* half-Heusler TiPdSn: HSE06 volume 19.3 Å³/atom
* Ni3Pd12Cu intermetallic (space group P4/mmm, #123): r²SCAN volume 14.1 Å³/atom
* Li2WSi2O7 (space group P-1, #2): r2SCAN+U volume 11.0 Å³/atom
* BaRh3Sn2 intermetallic (space group P6/mmm, #191): r²SCAN volume 21.1 Å³/atom
* Li2OsBr6 (lithium osmium bromide) (space group P-31m, #162): r2SCAN+rVV10 volume 25.1 Å³/atom
* Y2SiTe (space group P4/mmm, #123): HSE06 volume 27.0 Å³/atom
* hexagonal close-packed Pb, starting from the C2/m structure: r²SCAN volume 31.0 Å³/atom; vs experiment: volume 29.31 Å³/atom (diffraction)
* YPtCuSi2 (space group I-4m2): r²SCAN volume 16.3 Å³/atom
* Mg2TiPb intermetallic (space group C2/m, #12): HSE06 volume 20.4 Å³/atom
* Ta4NbMo5 intermetallic (space group P4/mmm, #123): r²SCAN volume 16.6 Å³/atom
* Cs3US4 (space group P2/c): r2SCAN+rVV10 volume 34.6 Å³/atom
* WMo3 intermetallic (space group P2/m, #10): EAM (force field) volume 15.8 Å³/atom
* CaCe2Br6 (calcium cerium bromide) (space group C2/m, #12): r2SCAN+rVV10 volume 33.1 Å³/atom
* Ba2CaIr intermetallic (space group Immm, #71): r2SCAN+rVV10 volume 42.2 Å³/atom
* GeSiO4 (space group Cmmm, #65), P = 4 GPa: rigid-ion Morse (force field) volume 8.8 Å³/atom
* SrCo2In2 intermetallic (space group I4/mmm, #139): HSE06 volume 21.3 Å³/atom
* hexagonal Ga2S3 (space group P61): HSE06 volume 22.2 Å³/atom; vs experiment: Ga2S3 (Cc): volume 21.34 Å³/atom (294 K, diffraction)
* Pb2CdSn3Te6 (lead cadmium tin telluride) (space group C2/m, #12): HSE06 volume 32.4 Å³/atom
* EuY2S4 (europium yttrium sulfide) (space group Pnma, #62): r²SCAN volume 24.3 Å³/atom
* SrCuSeF (space group P4/nmm, #129), -0.75% biaxial strain parallel to (001): r²SCAN volume 18.1 Å³/atom; vs experiment: unstrained SrCuSeF (P4/nmm): volume 18.25 Å³/atom (diffraction)
* Sc2MoN (scandium molybdenum nitride) (space group P4/nmm, #129): r²SCAN volume 15.2 Å³/atom
* NiBrF2 (space group R-3m, #166): r2SCAN+U+rVV10 volume 17.3 Å³/atom
* MnZn2CoSe4 (manganese zinc cobalt selenide) (space group P-42m, #111), uniaxial strain ∥ [001]: +0.75%: MACE-MPA-0 (machine-learned potential) (remark: doubtful: it relaxed to a cell whose proportions differ from the given one's by over 8%) volume 23.2 Å³/atom
* TiAgNiGa intermetallic (space group F-43m, #216): PET-OMat-S (machine-learned potential) volume 14.7 Å³/atom
* HgSn2ZnTe4 (space group C2/m): HSE06 volume 28.6 Å³/atom
* BaCaZnSe3 (barium calcium zinc selenide) (space group P2_1/m, #11): MACE-MPA-0 (machine-learned potential) volume 28.3 Å³/atom
* Ta6CoSn2 intermetallic (space group P-62m, #189): r²SCAN volume 17.9 Å³/atom
* Cd3HgTe4 (cadmium mercury telluride) (space group Pm-3m, #221): MS-PBEl volume 27.9 Å³/atom
* Cs2U2O7 (space group C2/m), +2.25% biaxial strain in the (001) plane: vdW-DF2 volume 21.8 Å³/atom
* MgZnPt6 intermetallic (space group Fm-3m, #225), -0.8% biaxial strain parallel to (111): HISS volume 14.6 Å³/atom
* Sr3V2H2O5 (space group Immm, #71): r²SCAN volume 12.3 Å³/atom
* Sr2Au2Sb (strontium gold antimonide) (space group Immm, #71): r2SCAN+rVV10 volume 27.0 Å³/atom